First-principles data

PBEsol run on B2NP [P3m1], +3.6% shear strain between [11-20] and [1-100] finished: bulk elastic modulus = 218 GPa
PET-OMAD-S (machine-learned potential) run on intermetallic NiRh₃Al₄ [No. 229] finished: bulk elastic modulus = 183 GPa
PBEsol run on SnSi3C4 [P-43m] finished: bulk elastic modulus = 196 GPa
PBEsol run on ordered GaSb₀.₂₅As₀.₇₅ [No. 215] finished: bulk elastic modulus = 64 GPa
r²SCAN+rVV10 run on TiV₂O₇ (titanium vanadium oxide) [No. 11] finished: bulk elastic modulus = 41 GPa
PET-OMAD-S (machine-learned potential) run on intermetallic TiCuAl [No. 156] finished: bulk elastic modulus = 111 GPa
LDA run on LiBeSb (lithium beryllium antimonide) [No. 129] finished: bulk elastic modulus = 45 GPa
BLYP run on AlB2N2P [P3m1] finished: bulk elastic modulus = 180 GPa
PBEsol run on gallium(III) antimonide finished: bulk elastic modulus = 52 GPa; vs observed: bulk modulus = 56.1 GPa (4-coordinated)
r2SCAN run on GdFe₂Co₄Si₂ (gadolinium iron cobalt silicide) [No. 123] finished: bulk elastic modulus = 156 GPa
r2SCAN run on InIr3S5 [Pmn21] finished: bulk elastic modulus = 142 GPa
PBEsol run on iron pyrite (ferrous disulfide), at 10 GPa finished: bulk elastic modulus = 229 GPa; vs observed: FeS2 (pyrite, Pa-3) at ambient pressure: bulk modulus = 143 GPa (from single-crystal elastic constants)
MACE-MPA-0 (machine-learned potential) run on MnCd₂SiO₆ [No. 225] (remark: not the ground state) finished: bulk elastic modulus = 169 GPa
PBEsol run on D022-Ga₃Ti finished: bulk elastic modulus = 114 GPa
r2SCAN run on intermetallic AgCuAl [No. 216] finished: bulk elastic modulus = 97 GPa
r2SCAN run on NaPt₂P (sodium platinum phosphide) [No. 129] finished: bulk elastic modulus = 54 GPa
PBEsol run on GaAlN2 [P3m1], +2.4% biaxial strain in the (0001) plane finished: bulk elastic modulus = 168 GPa
PBEsol run on TiSi₂C₃ [No. 119], +3% biaxial strain in the (001) plane finished: bulk elastic modulus = 175 GPa
LDA run on AlB2-type yttrium diboride [No. 191] finished: bulk elastic modulus = 182 GPa
PBEsol run on HfSiTe [P4/nmm] finished: bulk elastic modulus = 56 GPa
r2SCAN run on intermetallic Dy₄Rh₇Sn₆ [No. 229] finished: bulk elastic modulus = 130 GPa
r2SCAN run on NiCuAl [P3m1] finished: bulk elastic modulus = 152 GPa
r2SCAN run on Gd₂YS₄ (gadolinium yttrium sulfide) [No. 123] finished: bulk elastic modulus = 84 GPa
LDA run on ordered Sn₀.₁₂₅Si₀.₃₇₅Ge₀.₅ [No. 215] finished: bulk elastic modulus = 77 GPa
r²SCAN+rVV10 run on Rb2LiLaCl6 [P21/c] finished: bulk elastic modulus = 24 GPa
PBEsol run on WRu2Al [Fm-3m] finished: bulk elastic modulus = 280 GPa
r2SCAN run on OsSbP [No. 14] finished: bulk elastic modulus = 169 GPa
LDA run on TiAlN2 [P4/mmm] finished: bulk elastic modulus = 290 GPa
PBEsol run on rock-salt strontium monoselenide, at 8 GPa finished: bulk elastic modulus = 78 GPa; vs observed: SrSe (Fm-3m): bulk modulus = 45 GPa (powder, high-pressure X-ray diffraction)
r2SCAN run on ScCuC (scandium copper carbide) [No. 62] finished: bulk elastic modulus = 171 GPa
r2SCAN run on AgHf4N3 [R-3m] finished: bulk elastic modulus = 198 GPa
PET-OMat-S (machine-learned potential) run on FeAl [Pm-3m] finished: bulk elastic modulus = 166 GPa; vs observed: bulk modulus = 152 GPa (B2)